First-principles data

Compound  Symmetry  Case  expt.  Theory  Result
NdSb2  Cmce  -  -  r²SCAN+rVV10  elastic constant C11 146 GPa; elastic constant C12 24.6 GPa; elastic constant C13 33.4 GPa; elastic constant C22 155 GPa; elastic constant C23 36.4 GPa; elastic constant C33 89.8 GPa
LaAu4In2  I4/mmm, no. 139  -  -  vdW-DF2  calculated electronic band gap 0.0 eV
PdV2S4  P-1  -  -  r2SCAN  elastic constant C44 55.8 GPa; elastic constant C55 29.4 GPa; elastic constant C66 49.2 GPa; elastic constant C14 15.5 GPa; elastic constant C15 13.3 GPa; elastic constant C16 -6.4 GPa
Er(10-10) slab  P63/mmc, no. 194  Er-terminated, with Er beneath  Er (A3 (hcp), P63/mmc): work function 3.12 eV (thermionic)  r2SCAN  vacuum work function 3.4 eV
CsPO2S  P-1  -  -  r²SCAN+rVV10  average on-site IFC (Cs) 32 N/m; average on-site IFC (P) 786 N/m; average on-site IFC (O) 345 N/m; average on-site IFC (S) 172 N/m
Al (111)/GaSb (111)B interface, fit 4  -  -  -  r²SCAN+rVV10  d_min (film–substrate) 2.47 Å; potential step due to the interface dipole -0.495 eV
LiAc2FeO6  Fm-3m, no. 225  -  -  r²SCAN+U shifted to the HSE06 gap  photon energy at which the direct absorption coefficient reaches 10 μm⁻¹ 3.23 eV; α at 589 nm (direct transitions only) 0.00 per μm; ideal solar cell efficiency η (thickness L = 0.5 μm, direct absorption) 4.4 %
PtP2O7  P21/c, no. 14  -  -  r2SCAN  conduction-band Fröhlich electron–phonon coupling constant 1.35; conduction-band polaron binding energy 135 meV; hole–LO-phonon Fröhlich coupling αh 1.80; h⁺ polaron binding energy 182 meV
Fe3NiB2  Fmm2  -  -  HSE06  calculated electronic band gap 0.0 eV
MgRhPuO6  P-31c, no. 163  -  -  r2SCAN  effective mass of electrons 5.90 m₀
Co3Ni2  R-3m  -  Co0.6Ni0.4 (alloy, Fm-3m): saturation moment per atom 1.33 μB  r2SCAN  net magnetization 1.4 μ_B/atom
Li3N  Pm-3m, no. 221  -  Li3N (P6/mmm): volume 11.36 Å³/atom (diffraction)  WC  average volume per atom 15 Å^3/atom